Calculated properties

1. ThVO<sub>4</sub>Br (Cmcm): DD-r2SCANH with spin-orbit coupling DD-r2SCANH minimum direct gap minus fundamental gap 0.02 eV
2. InAsS (P21/m), (100) surface, ending in S over In: r2SCAN+rVV10 electron work function 4.52 eV
3. GaV2O4 (I41/amd): r2SCAN+U perceptual lightness L* 43, a* value -2, b* -4, CIELAB chroma C* 4
4. MnPd3 (Fm-3m): DFT (r2SCAN) partial DOS of Mn 3d states at E<sub>F</sub> per eV and Mn atom 0.080, partial DOS of Pd 4d states at E<sub>F</sub> per eV and Pd atom 0.22
5. Ca<sub>3</sub>Ce<sub>2</sub>PaN<sub>6</sub> (C2/m): DFT (r2SCAN) computed E<sub>g</sub>^SOC 0.00 eV
6. non-crystalline B<sub>22.9</sub>Ca<sub>7.2</sub>Si<sub>6.4</sub>Al<sub>3.6</sub>O<sub>59.8</sub>: r2SCAN+rVV10 (remark: a learned potential made the glass) harmonic c<sub>V</sub> at 100 K 0.308 kJ/(kg K), harmonic c<sub>V</sub> at 150 K 0.465 kJ/(kg K), harmonic c<sub>V</sub> at 200 K 0.598 kJ/(kg K), harmonic c<sub>V</sub> at 250 K 0.711 kJ/(kg K), harmonic c<sub>V</sub> at 300 K 0.808 kJ/(kg K), harmonic c<sub>V</sub> at 400 K 0.959 kJ/(kg K)
7. ULi7Se6 (R3, #146): DFT (r2SCAN) occupation n_6d per U atom 2.7, occupation n_5f per U atom 2.9, occupied U 5f band center relative to the valence band maximum -0.60 eV, occupation n_4p per Se atom 4.9, occupied Se 4p band center relative to the valence band maximum -1.45 eV
8. Sr<sub>3</sub>LaY<sub>3</sub>O<sub>9</sub> (R3): MACE-MPA-0+D3(BJ) (machine-learned potential) stiffness matrix element C44 21.86 GPa, isotropic Poisson ratio (VRH) 0.347, polycrystalline longitudinal sound velocity 5.579 km/s, speed of sound (shear waves, polycrystal) 2.697 km/s, Debye temperature derived from elastic moduli 352.3 K
9. HfFe6Ge4Si2 (P6/mmm): DFT (r2SCAN) net magnetization 0.00 μB per atom
10. P6<sub>3</sub>/mmc Hf(10-10)/P4<sub>2</sub>/mmc PtS(110) interface: r2SCAN+rVV10 shortest interatomic distance across the interface 2.54 Å, interfacial dipole energy -1.34 eV
11. PdAu2F8 (P21/c): DFT (r2SCAN) C<sub>46</sub> -2.5 GPa
12. RhGaS (Pmn2<sub>1</sub>): hybrid DFT (HSE06) V/N 16.1 A^3/atom
13. Ba<sub>2</sub>ScGaTe<sub>5</sub> (Cmc2<sub>1</sub>): r2SCAN+rVV10 mean Bader charge on barium atoms 1.40 e, mean Bader charge on scandium atoms 1.71 e, mean Bader charge on gallium atoms 0.68 e, mean Bader charge on tellurium atoms -1.04 e
14. Ba<sub>2</sub>AgTeO<sub>6</sub> (I4/m): hybrid DFT (HSE06) computed minimum direct band gap 1.61 eV, computed E<sub>g</sub>^SOC 1.51 eV
15. AgAu<sub>4</sub> (I4/m): DFT (r2SCAN) shear elastic modulus 23.9 GPa, Young's modulus E 67.8 GPa, lateral contraction ratio ν 0.42, ρ 17 g/cc, bulk modulus B 143 GPa, universal anisotropic index 0.94
16. Hf<sub>3</sub>Pd<sub>4</sub>Bi<sub>2</sub>Sb<sub>2</sub> (I-42m): DFT (r2SCAN) (remark: without LO-TO splitting) highest optical phonon frequency at Γ 197 1/cm
17. Pd<sub>8</sub>AlGe<sub>2</sub> (C2/m): DFT (r2SCAN) average atomic basin volume of palladium from Bader analysis 16.7 Å^3, average atomic basin volume of aluminum from Bader analysis 6.3 Å^3, average atomic basin volume of germanium from Bader analysis 12.4 Å^3
18. V<sub>2</sub>WSi<sub>6</sub> (C222), +1% uniaxial strain along [001]: r2SCAN+SOC V/N 12.9 A^3/atom
19. TiS<sub>3</sub> (P2<sub>1</sub>/m), Vac<sub>Ti</sub>: r2SCAN+rVV10 with HSE06 band edges E<sub>ZPL</sub> (hole capture, initial charge -2) 0.72 eV, reorganization energy for hole capture by the q = -2 defect 0.08 eV, luminescence band maximum for radiative capture of a hole by the defect with charge -2 0.64 eV, 300 K emission peak width (FWHM) for capture of a VBM hole by the -2 charge state 0.15 eV
20. Pna2<sub>1</sub> BiInO<sub>3</sub>(010)/F-43m CdS(110) heterojunction: r2SCAN+rVV10 with HSE06 band edges VBM of the film relative to the substrate -0.359 eV
21. C<sub>11</sub>H<sub>12</sub>AgBrN<sub>2</sub> (P-1): r2SCAN+rVV10 computed minimum direct band gap 3.19 eV
22. LaAg(CO3)2 (Pmc21): r2SCAN+rVV10 shear elastic modulus 27 GPa, Young's modulus E 74 GPa
23. SrAg<sub>2</sub>Au<sub>3</sub> (P6/mmm): DFT (r2SCAN) N(E<sub>F</sub>) including spin-orbit coupling 0.35 per eV per atom
24. CaPb3F8 (Pm-3m): DFT (PBEsol) computed band gap 4.43 eV
25. VAu2 (Immm): DFT (PBEsol) ΔE<sub>f</sub> -0.01 eV per atom
26. SnAs (C2/m), temperature: 300: r2SCAN+rVV10 phonon thermal conductivity κ<sub>ph</sub> in the direction where it is highest, from the Boltzmann equation with r2SCAN at 300 K 16.07 W/m·K, r2SCAN-BTE orientationally averaged lattice thermal conductivity at 300 K in the isotopically pure limit 8.89 W/m·K, 4-phonon to total scattering rate ratio for heat-carrying modes (phonon BTE, r2SCAN, 300 K) 10.0 %, mean free path above which phonons carry half of the heat at 300 K (Boltzmann transport, r²SCAN) 70.9 nm, lattice contribution to the thermal conductivity along a at 300 K (Boltzmann transport, r2SCAN functional) 3.72 W/m·K, κ<sub>L</sub> along b at 300 K (r2SCAN, phonon BTE) 16.07 W/m·K
27. CaIn<sub>2</sub>GaSn (Cmcm): DFT (r2SCAN) perceptual lightness L* 92, a* value -1, b* 1, CIELAB chroma C* 1
28. Li4BeN2 (R-3m): DFT (r2SCAN) V/N 9.2 A^3/atom
29. Rb5V3O10 (P41212): r2SCAN+U surface oxygen vacancy formation energy 4.58 eV
30. MoNiRhPt (I-4m2): DFT (r2SCAN) volume-normalised absorption cross-section of a small spherical particle in water over 400–700 nm 5.6 μm²/μm³, volume-normalised absorption cross-section of a small spherical particle in water over 700–1350 nm 2.7 μm²/μm³
31. alpha-Sb<sub>2</sub>Te<sub>3</sub>: vdW-DF-cx compression modulus 39 GPa [expt.: bulk modulus = 40 GPa (equation of state with B' = 4.0)]
32. CsBe4As3 (P4/mmm): TPSS (remark: doubtful: it includes the strain energy of another functional's geometry) ΔE<sub>f</sub> -0.25 eV per atom